1. monoclinic Al<sub>2</sub>As<sub>3</sub>Ga<sub>4</sub>P<sub>3</sub> (space group Pm, no. 6): DFT-PBEsol computed energy gap 1.13 eV
2. monoclinic Ge<sub>2</sub>Li<sub>4</sub>N<sub>6</sub>Sr<sub>3</sub> (space group C2/m, no. 12): LAK computed energy gap 3.01 eV
3. AlBNP (space group P3m1), -0.75% biaxial strain in the (0001) plane: DFT-r2SCAN computed energy gap 1.49 eV
4. orthorhombic BrCl<sub>4</sub>Mn<sub>2</sub> (space group Fdd2, no. 43): DFT-HSE06 computed energy gap 0.00 eV
5. rhombohedral Ba<sub>2</sub>CdO<sub>6</sub>Te (space group R-3, no. 148), under biaxial strain of +3.6% in the (0001) plane: WC computed energy gap 0.98 eV; vs expt.: unstrained Ba2CdO6Te (I4/m): band gap 3.3 eV (powder, diffuse reflectance)
6. monoclinic V-Fe-Al compound VFe<sub>6</sub>Al<sub>5</sub> (space group P2/m, no. 10): DFT-HSE06 computed energy gap 0.00 eV
7. hexagonal chromium manganese phosphide (CrMnP) (space group P-62m, no. 189): DFT-HSE06 computed energy gap 0.00 eV
8. C40 Si<sub>2</sub>Ta, under biaxial strain of +1.5% in the (0001) plane: DFT-HSE06 computed energy gap 0.00 eV; vs expt.: unstrained Si2Ta (P6222): band gap 0 eV (a metal, no gap)
9. NbMoO4 (space group Cmmm): GW (G₀W₀@HSE06) computed energy gap 1.06 eV
10. tetragonal Mg-Au-In compound Mg<sub>7</sub>Au<sub>2</sub>In (space group I4/mmm, no. 139): r²SCAN+rVV10 computed energy gap 0.00 eV
11. monoclinic F<sub>4</sub>Fe<sub>3</sub>O<sub>2</sub> (space group C2, no. 5): DFT-HSE06 computed energy gap 1.34 eV
12. cubic Ca<sub>6</sub>FNSn<sub>2</sub> (space group Fm-3m, no. 225): DFT-HSE06 computed energy gap 0.61 eV
13. SiH2S (space group Amm2): DFT-HSE06 computed energy gap 3.95 eV
14. CdAs2O6 (space group P-31m), on the lattice of MgAs2O6: SCAN0 computed energy gap 5.72 eV
15. Lu<sub>x</sub>Bi<sub>1−x</sub>VO<sub>4</sub> (x = 0.1) (space group I4<sub>1</sub>/a, no. 88), random solid solution: DFT-HSE06 computed energy gap 3.33 eV
16. triclinic cerium palladium chloride (CePdCl<sub>6</sub>) (space group P-1, no. 2): DFT-HSE06 computed energy gap 1.93 eV